crystal & symmetry & system & method & remark & result & observed \\
\hline
La$_3$CoBi & Pnma, No. 62 & - & r²SCAN+rVV10 & - & V$_{zz}$(Co) 13.9 ×10²¹ V/m²; Co quadrupolar asymmetry parameter η$_Q$ 0.29; Co NQCC (absolute value) 141 MHz; highest NQR transition frequency for Co 30.1 MHz; V$_{zz}$(Bi) -7.62 ×10²¹ V/m²; Bi quadrupolar asymmetry parameter η$_Q$ 0.36 & - \\
La$_2$(CN$_2$)NCl & Cmmm, No. 65 & - & DFT-r2SCAN & - & highest LO frequency of the IR-active modes 2164 cm⁻¹ & - \\
Lu$_5$Ni$_2$In$_4$ & Pbam, No. 55 & - & DFT-r2SCAN & - & Lu 5d PDOS at E$_F$ (states/eV/Lu atom) 0.62; Lu 4f PDOS at E$_F$ (states/eV/Lu atom) 0.002; Ni 3d PDOS at E$_F$ (states/eV/Ni atom) 0.27; In 5s PDOS at E$_F$ (states/eV/In atom) 0.031; In 5p PDOS at E$_F$ (states/eV/In atom) 0.33 & - \\
BaPtAl & Pnma & - & DFT-r2SCAN & - & real dielectric function ε$_1$(633 nm) -5.4; imaginary part of the dielectric function at 633 nm 14 & - \\
B1 YN & - & +3% uniaxial deformation along [001] & HISS & - & volume per atom 14.7 Å3/atom & unstrained YN (Fm-3m): volume = 14.65 Å³/atom (diffraction) \\
Ti4Zn3Hg & I4/mmm & - & DFT-HSE06 & - & ΔH$_f$ -0.22 eV/atom & - \\
CrRu$_2$Ir$_5$ & Fmm2, No. 42 & - & DFT-r2SCAN & metallic, and in good metals electrons carry most of the heat & K/μ 1.93; longitudinal wave velocity 5.53 km/s; transverse sound velocity 3.06 km/s; Debye sound velocity v$_D$ 3.41 km/s; characteristic Debye temperature Θ 423 K; lower limit of lattice thermal conductivity 1.1 W m⁻¹ K⁻¹ & - \\
InSiS3 & P-31m & at 300 K & r²SCAN+rVV10 & - & median heat-carrier speed in the least thermally conductive direction 1.8 km/s; median heat-carrier lifetime in the least thermally conductive direction 52 ps & - \\